First-principles data

Ga₂GeTe in P4̄m2, face: (0 0 1) by r2SCAN+rVV10 -> surface energy of the lowest termination of (001) 0.71 J/m²
W2CrMn3 in R-3m by r²SCAN -> interband ε2 (3 eV) 27, interband ε2 (5 eV) 16
Sc₄In₃Si in Pmm2 by r²SCAN -> electrons per atom (filled shells, Sc 3d) 1.8, band centre from the Fermi level (filled shells, Sc 3d) -1.36 eV, electrons per atom (filled shells, In 5s) 1.2, band centre from the Fermi level (filled shells, In 5s) -5.77 eV, electrons per atom (filled shells, In 5p) 2.6, band centre from the Fermi level (filled shells, In 5p) -2.25 eV
amorphous Hf-Si-Al-O (cation ratio Hf:Si:Al = 41:32:27) by r²SCAN (remark: a learned potential made the glass) -> static dielectric constant 9.428
cubic Ba₂BiTaO₆ in Fm3̄m by TPSS -> electron effective mass 0.70 electron masses
Tl4VF7 in C2/m by r2SCAN+U -> electrons per atom (filled shells, Tl 6s) 1.8, band centre from the valence band top (filled shells, Tl 6s) -3.86 eV, electrons per atom (filled shells, Tl 6p) 0.5, band centre from the valence band top (filled shells, Tl 6p) -4.30 eV, electrons per atom (filled shells, V 3d) 2.9, band centre from the valence band top (filled shells, V 3d) -2.30 eV
AlF₃(011̄2) covered by BeSiN₂(010) by r2SCAN+rVV10 -> work of separation 1.30 J/m², shortest distance across 1.67 Å, interface dipole -2.32 eV
GaAlBAs₂P in C2 by r²SCAN -> volume 19 Å³ per atom
hafnium tungstate in P3̄m1, isolated sheet, N = 3 layers by HSE06+D3 -> calculated band gap 5.3 eV
Cu₂Pd₃O₈ in C2/m by r2SCAN+U -> shear modulus 52 GPa, Young's modulus 140 GPa
K₂PuSe₃ in C2/m by r2SCAN+rVV10 -> electron effective mass 11.00 electron masses
V₂Ni₁₃ in P1̄ by r²SCAN -> states at the Fermi level per eV per atom of its element (V 3d) 0.84, states at the Fermi level per eV per atom of its element (Ni 3d) 0.93
Ti₄NiIr₃ in I4/mmm by r²SCAN -> magnetic moment 0.0 μB per atom
TiVB₂ in Amm2, superlattice period 1 + 1 by PET-OMAD-S (machine-learned potential) -> volume 10 Å³ per atom
K₂PbF₄ in Pbam by HSE06 -> calculated band gap 5.1 eV
Ba₅Te₃SSe in Cm, +3.6% shear, axes [001] and [010] by HSE06 -> lowest optical phonon at the zone centre (negative if imaginary) 44.12 cm⁻¹
NbCo₃Ge₂ in P4/mmm by GAM (remark: doubtful: it includes the strain energy of another functional's geometry) -> formation energy -0.2 eV per atom
Mg₂SeTe in P4/mmm, +1.12% shear, axes [100] and [001] by HSE06 -> calculated band gap 1.4 eV
wurtzite cadmium(II) telluride in P6₃mc by r2SCAN+rVV10 -> volume 35 Å³ per atom; vs lab value: CdTe (F-43m): volume 34.01 Å³/atom (diffraction)
RbHgF₃(100) covered by LaMg₂(100), coincidence cell 2 by r2SCAN+rVV10 with HSE06 band edges (remark: this method failed a lab check: a barrier's change between two metals on one substrate) -> electron barrier -0.346 eV, hole barrier 2.57 eV
Zr₁₃Se₂₄ in R3̄ by r2SCAN+rVV10 -> density 5.52 g/cm³, cohesive energy 5.43 eV/atom, states at Fermi level 0.351 per eV per atom
AuAsTe in C2/c by r2SCAN+rVV10 -> shear modulus 23 GPa, Young's modulus 58 GPa
La₃InS₆ in P2₁2₁2, 600 K by r²SCAN -> frequency below which heat is carried in 100 nm grains (50%) 49 cm-1, frequency below which heat is carried in 100 nm grains (90%) 117 cm-1
Na₂TiOS₂ in P2₁/c by r²SCAN -> rms displacement at 298 K (Na, a) 0.150 Å, rms displacement at 298 K (Na, b) 0.147 Å, rms displacement at 298 K (Na, c) 0.134 Å, rms displacement at 298 K (Ti, a) 0.104 Å, rms displacement at 298 K (Ti, b) 0.097 Å, rms displacement at 298 K (Ti, c) 0.089 Å